[PET-OMat-S (machine-learned potential)] TiTaGe2 in P2/m: bulk modulus B = 136 GPa
[r2SCAN] BiAg2CsS3 in P2_1/c: bulk modulus B = 27 GPa
[r2SCAN] AlTi3 in P6_3/mmc: bulk modulus B = 121 GPa [lab value: bulk modulus 113 GPa]
[r2SCAN] Ni2Y2Se in R-3m: bulk modulus B = 92 GPa
[HSE06] GaAl2B6 in R-3m: bulk modulus B = 182 GPa
[r2SCAN] AlCoFeGe in F-43m: bulk modulus B = 171 GPa
[r2SCAN] Mo3MgBaO8 in P6_3mc: bulk modulus B = 95 GPa
[r2SCAN] WTa in Cmmm: bulk modulus B = 256 GPa
[r2SCAN] IrSc3O in R-3c: bulk modulus B = 133 GPa
[r2SCAN] CoZr3 in Cmcm: bulk modulus B = 99 GPa
[r2SCAN] In2AuCa8 in C2/m: bulk modulus B = 28 GPa
[r2SCAN] Al4NiFe3 in P4/mmm: bulk modulus B = 143 GPa